NaAlSiSe4 (I-4, tetragonal) was studied in PET-OMat-S (machine-learned potential), where its lowest optical phonon at the zone centre (negative if imaginary) equals 56.09 cm⁻¹. Within a Pourbaix diagram (r2SCAN, with tabulated energies of ions and oxides), TiSi15S32 (I-4, tetragonal) (pH: 7) is found to have a driving force to decompose in water at pH 7 and 1.23 V of 6.49 eV per atom, a share of its atoms other than O and H that dissolve or leave as gas at pH 7 and 1.23 V of 98 % and a volume of the solids with oxygen that it turns into at pH 7 and 1.23 V, over its own of 0.0. VCoNi (Cmcm, orthorhombic) was studied in r2SCAN meta-GGA, where its colour CIELAB (L*) equals 84, its colour CIELAB (a*) equals -1, its colour CIELAB (b*) equals 2 and its colour CIELAB (C*) equals 2. CaLaCuS3 (Cmcm, orthorhombic) was studied in r2SCAN meta-GGA, where its volume equals 22.5 Å³ per atom. Within r2SCAN meta-GGA, a neutral O interstitial in Sn3SiO8 (Immm) (36-atom cell, from the pure elements) is found to have a formation energy of 2.20 eV. Nb3Si5C8 (P3m1, trigonal) (P = 6 GPa) was studied in r2SCAN meta-GGA, where its change in volume equals -2.734 %. Within r2SCAN+U, FrCe2Br8 (P-1, triclinic) is found to have an energy above hull of 45 meV/atom and a density of 4.41 g/cm³. Within r2SCAN meta-GGA, ZrRuNiMg (F-43m, cubic) is found to have a calculated band gap of 0.00 eV.